DFT results

[HSE] huntite-type yttrium gallium borate: computed energy band gap = 6.77 eV
[HSE] C4H8CuN2O6 (P2_1/c): computed energy band gap = 4.32 eV
[DD-RSH-CAM with spin-orbit coupling] ZnAlAsS (Pmn2_1): computed energy band gap = 2.82 eV
[HSE] BaB2S4 (Cccm): computed energy band gap = 3.34 eV
[r2SCAN+U] Sr2FePdO6 (R-3): computed energy band gap = 0.00 eV
[HSE] Hg2Zn6SeSTe6 (Cm): computed energy band gap = 1.02 eV
[HSE] zinc monoarsenide (ZnAs) (Pbca): computed energy band gap = 0.90 eV [experimental value: band gap = 0.9 eV (diffuse reflectance)]
[QSGW] BaMg2O3 (Immm), under 8 GPa: computed energy band gap = 6.35 eV
[HSE] DyAgSe2 (P2_12_12_1) (remark: 4f levels left out): computed energy band gap = 2.01 eV
[HSE] Sr3V1.5Mn0.5O7 (I4/mmm), random alloy: computed energy band gap = 1.95 eV
[DD-r2SCANH] AgCNO (Pnnm): computed energy band gap = 4.86 eV
[HSE] Ir2Zn (C2/m): computed energy band gap = 0.00 eV
[HISS] ordered AlP0.2Sb0.8 (R3m), (11-20) facet, film 6.4 angstroms in thickness: computed energy band gap = 0.84 eV
[AM05] GeSb2S4 (I-4m2), in the GeSb2Se4 lattice: computed energy band gap = 0.00 eV
[r2SCAN+D3(BJ)] GaSb2BAs4 (P3m1), in the GaAl2BAs4 lattice: computed energy band gap = 0.00 eV
[HSE] Ni3Sb2 (Ibam), (001) biaxial strain, ε = +2%: computed energy band gap = 0.00 eV
[RS-DDH] ordered In0.4Ga0.2Al0.4P (I-4m2): computed energy band gap = 2.20 eV
[HSE] Sr2RhIr3Sb4 (P-4m2): computed energy band gap = 0.00 eV
[PBEsol+DMFT] potassium metaniobate (KNbO3) (R-3): computed energy band gap = 5.03 eV
[r²SCAN] ZrCoIn (Pmma): computed energy band gap = 0.00 eV
[MS0] In4GaN4As (I-4m2): computed energy band gap = 0.00 eV
[sX-LDA] Pt2In (Fm-3m), at 15 GPa: computed energy band gap = 0.00 eV
[r2SCAN+rVV10] Cs2Sc2HfSe6 (C2/m): computed energy band gap = 1.49 eV
[HSE] KSeO3F (P-3m1): computed energy band gap = 5.68 eV